Simulation summary

Calculations on Fe3Cr2Si3O12 in Cc with r2SCAN+U yield an energy above hull of 34 meV/atom and a density of 4.55 g/cm³.
With r2SCAN+rVV10, we obtain for Br₃GaIn in P2₁/c, #14 an energy above hull of 0.0 meV/atom, a cohesive energy of 2.85 eV/atom and a density of 4.36 g/cm³.
With r2SCAN+rVV10, we obtain for Cl₅KRb₂Zn in I4/mcm, #140 an energy above hull of 20 meV/atom, a cohesive energy of 3.24 eV/atom and a density of 2.91 g/cm³.
Calculations on C₉H₁₀O₄ in P1̄, #2 with r2SCAN+rVV10 yield an energy above hull of 214 meV/atom, a cohesive energy of 4.90 eV/atom and a density of 1.55 g/cm³.
Calculations on CuNaO₄P in P2₁/c, #14 with r2SCAN meta-GGA yield an energy above hull of 0.0 meV/atom, a cohesive energy of 4.79 eV/atom and a density of 3.93 g/cm³.
Calculations on Bi₃O₁₄Ta₃Zn₂ in R3̄m, #166 with r2SCAN meta-GGA yield an energy above hull of 64 meV/atom, a cohesive energy of 5.56 eV/atom, a density of 8.96 g/cm³ and a formation energy with spin-orbit coupling of -2.145 eV/atom.
Calculations on AmI₃O₉ in P2₁/c, #14 with r2SCAN meta-GGA (remark: One structure of this formula that might lie lower, AmI3O9 (a second form in space group P2_1/c, with 52 atoms in its primitive cell), went uncalculated, so the energy above the hull may be too low) yield an energy above hull of 0.0 meV/atom.
With r2SCAN meta-GGA, we obtain for K2PtTe3O12 in R-3m an energy above hull of 0.0 meV/atom, a cohesive energy of 3.90 eV/atom, a density of 5.51 g/cm³ and a formation energy with spin-orbit coupling of -1.211 eV/atom.
Calculations on AgBr₂SSb in Cmcm, #63 with r2SCAN+rVV10 yield an energy above hull of 28 meV/atom, a cohesive energy of 2.86 eV/atom, a density of 5.49 g/cm³ and a formation energy with spin-orbit coupling of -0.449 eV/atom.
With r2SCAN meta-GGA, we obtain for AuCaF₄ in I4/mcm, #140 an energy above hull of 63 meV/atom, a cohesive energy of 4.12 eV/atom, a density of 6.14 g/cm³ and a formation energy with spin-orbit coupling of -2.621 eV/atom.
Calculations on Cu₂La₂O₅ in Pbam, #55 with r2SCAN meta-GGA yield an energy above hull of 13 meV/atom, a cohesive energy of 5.71 eV/atom and a density of 7.21 g/cm³.
Calculations on B₃Se₁₀Tl₃ in P1̄, #2 with r2SCAN meta-GGA yield an energy above hull of 2 meV/atom, a cohesive energy of 3.42 eV/atom, a density of 5.68 g/cm³ and a formation energy with spin-orbit coupling of -0.260 eV/atom.
Calculations on BrTe₄V in C2/c, #15 with r2SCAN+rVV10 yield an energy above hull of 138 meV/atom, a cohesive energy of 3.06 eV/atom, a density of 6.08 g/cm³ and a formation energy with spin-orbit coupling of -0.314 eV/atom.
With r2SCAN+rVV10, we obtain for Po₄Ra₅S in Immm, #71 an energy above hull of 38 meV/atom, a cohesive energy of 3.95 eV/atom, a density of 7.11 g/cm³ and a formation energy with spin-orbit coupling of -1.753 eV/atom.
Calculations on AsCl₆NaRb₂ in I4/m, #87 with r2SCAN+rVV10 yield an energy above hull of 21 meV/atom, a cohesive energy of 3.10 eV/atom and a density of 2.94 g/cm³.
Calculations on AgS₃Ta in Pnma, #62 with r2SCAN meta-GGA yield an energy above hull of 32 meV/atom, a cohesive energy of 4.72 eV/atom, a density of 5.55 g/cm³ and a formation energy with spin-orbit coupling of -0.776 eV/atom. In experiments on AgS3Ta (phase not stated), the density is 6.82 g/cm³ (orthorhombic, layered).
With r2SCAN+rVV10, we obtain for Li3VO4·8H2O in P1 an energy above hull of 0.0 meV/atom, a cohesive energy of 3.99 eV/atom and a density of 1.70 g/cm³.
With r2SCAN+rVV10, we obtain for Li₃PaSn₂Te₆ in C2/m, #12 an energy above hull of 15 meV/atom, a cohesive energy of 3.61 eV/atom, a density of 5.97 g/cm³ and a formation energy with spin-orbit coupling of -0.809 eV/atom.
Calculations on AgCe₃S₆ in Cmc2₁, #36 with r2SCAN meta-GGA yield an energy above hull of 17 meV/atom, a cohesive energy of 5.11 eV/atom and a density of 4.98 g/cm³.
With r2SCAN+rVV10, we obtain for Cl₅CsHf in Immm, #71 an energy above hull of 77 meV/atom, a cohesive energy of 4.25 eV/atom, a density of 3.84 g/cm³ and a formation energy with spin-orbit coupling of -2.250 eV/atom.
With r2SCAN+U, we obtain for Yb-211 (BaCuO₅Yb₂) (remark: One compound that might be among its lowest competing phases, Ba4YbCu3O9 (from the Materials Project, space group Pm-3n, with 34 atoms in its primitive cell), went uncalculated, so the energy above the hull may be too low) an energy above hull of 0.0 meV/atom.
With r2SCAN+rVV10, we obtain for C₇H₅BrCl₂O₂ in P1̄, #2 an energy above hull of 275 meV/atom, a cohesive energy of 4.69 eV/atom and a density of 2.15 g/cm³.
Calculations on Na2AgF4 in P21/c with r2SCAN meta-GGA yield an energy above hull of 0.0 meV/atom, a cohesive energy of 3.49 eV/atom and a density of 4.03 g/cm³.
With r2SCAN meta-GGA, we obtain for BaO₈P₂Sr₂ in R3̄m, #166 an energy above hull of 13 meV/atom, a cohesive energy of 5.85 eV/atom and a density of 4.81 g/cm³.
Calculations on O₉P₃Rh in Cc, #9 with r2SCAN meta-GGA yield an energy above hull of 18 meV/atom, a cohesive energy of 5.16 eV/atom and a density of 3.56 g/cm³.
With r2SCAN+U, we obtain for SrFeTeO6 in P-31c an energy above hull of 18 meV/atom, a density of 4.92 g/cm³ and a formation energy with spin-orbit coupling of -1.821 eV/atom.
With r2SCAN meta-GGA, we obtain for Ac₂K₃O₆Y in C2/m, #12 an energy above hull of 18 meV/atom, a cohesive energy of 5.40 eV/atom, a density of 5.59 g/cm³ and a formation energy with spin-orbit coupling of -2.837 eV/atom.
With r2SCAN+rVV10, we obtain for La₃Rb₃S₈U in R3̄m, #166 an energy above hull of 31 meV/atom, a cohesive energy of 5.15 eV/atom, a density of 4.06 g/cm³ and a formation energy with spin-orbit coupling of -2.100 eV/atom.
Calculations on Ba₂MgO₆Po in Fm3̄m, #225 with r2SCAN meta-GGA yield an energy above hull of 0.0 meV/atom, a cohesive energy of 4.79 eV/atom, a density of 7.03 g/cm³ and a formation energy with spin-orbit coupling of -2.216 eV/atom.
With r2SCAN+rVV10, we obtain for MnOs2O8 in P-1 an energy above hull of 147 meV/atom, a cohesive energy of 5.16 eV/atom, a density of 6.72 g/cm³ and a formation energy with spin-orbit coupling of -1.207 eV/atom.
Calculations on Ba₂Cr₂F₁₁Y in P3₂, #145 with r2SCAN+U yield an energy above hull of 89 meV/atom and a density of 4.79 g/cm³.
Calculations on F₆Li₂Pu in P3̄1m, #162 with r2SCAN meta-GGA yield an energy above hull of 0.0 meV/atom, a cohesive energy of 4.87 eV/atom, a density of 5.78 g/cm³ and a formation energy with spin-orbit coupling of -3.597 eV/atom.